Task: estimate the DFT-r2SCAN result for CsNaThF6 (No. 147).
Answer: mean atomic volume 17 Å^3/atom

Task: estimate the DFT-r2SCAN result for SrMgAg5 (No. 119).
Answer: mean atomic volume 21 Å^3/atom

Q: What does DFT-r2SCAN give for CuHg2F8 (No. 12)?
A: The mean atomic volume is 13 Å^3/atom.

Q: What does MS-B86bl give for MoAl2Cu (No. 123)?
A: The mean atomic volume is 14 Å^3/atom.

Q: What does DFT-r2SCAN give for Cr2Mn3Ga (No. 123)?
A: The mean atomic volume is 14 Å^3/atom.

Q: What does DFT-PBEsol give for Cu3SbS4 (No. 215) (-2.4% uniaxial strain along [111])?
A: The mean atomic volume is 19 Å^3/atom.
Experiment gives unstrained Cu3SbS4 (I-42m) a volume of 19.49 Å³/atom (diffraction).

Task: estimate the SevenNet-0 (machine-learned potential) result for SrScAg2Ga2 (No. 164).
Answer: mean atomic volume 23 Å^3/atom

Task: estimate the DFT-r2SCAN result for Pd4H (No. 221).
Answer: mean atomic volume 12 Å^3/atom

Task: estimate the r²SCAN+rVV10 result for NaSbI4 (No. 13).
Answer: mean atomic volume 39 Å^3/atom

Q: What does SCAN+rVV10 give for wurtzite magnesium sulfide (No. 186)?
A: The mean atomic volume is 22 Å^3/atom.
Experiment gives MgS (Fm-3m) a volume of 17.61 Å³/atom (diffraction).

Q: What does DFT-r2SCAN give for Y2Co5Cu5 (No. 47)?
A: The mean atomic volume is 14 Å^3/atom.

Q: What does SCAN give for α-manganese sulfate?
A: The mean atomic volume is 12 Å^3/atom.
In experiments on MnSO4 (Cmcm), the volume is 12.09 Å³/atom (diffraction).

Q: What does DFT-r2SCAN give for Sr3Ru4Ga4 (No. 217)?
A: The mean atomic volume is 21 Å^3/atom.

Q: What does vdW-DF3-opt2 give for NaMg5 (No. 191)?
A: The mean atomic volume is 27 Å^3/atom.

Task: estimate the DFT-PBEsol result for PuS (plutonium monosulfide) (No. 221).
Answer: mean atomic volume 19 Å^3/atom
Measurements on PuS (Fm-3m) find a volume of 21.14 Å³/atom (diffraction).

Task: estimate the DFT-r2SCAN result for ZnB3N3Te (No. 147).
Answer: mean atomic volume 15 Å^3/atom

Q: What does DFT (LDA) give for Ge3Te4 (No. 166)?
A: The mean atomic volume is 26 Å^3/atom.

Q: What does DFT-r2SCAN give for MgCoSi3 (No. 65)?
A: The mean atomic volume is 15 Å^3/atom.

Q: What does PET-OMat-S (machine-learned potential) give for Pt2CoNiAl6 (No. 6) (+1.5% biaxial strain in the (001) plane)?
A: The mean atomic volume is 15 Å^3/atom.

Q: What does r²SCAN+rVV10 give for HfPt8 (No. 139)?
A: The mean atomic volume is 15 Å^3/atom.

Q: What does DFT-r2SCAN give for YScO3 (yttrium scandate) (No. 62)?
A: The mean atomic volume is 12 Å^3/atom.

Task: estimate the DFT-r2SCAN result for SrIrF6 (No. 148).
Answer: mean atomic volume 16 Å^3/atom

Q: What does HSE03 give for Ir2Ga5 (No. 15) (-2% uniaxial strain along [010])?
A: The mean atomic volume is 16 Å^3/atom.

Task: estimate the DFT-r2SCAN result for alpha-Ti2Be17.
Answer: mean atomic volume 9 Å^3/atom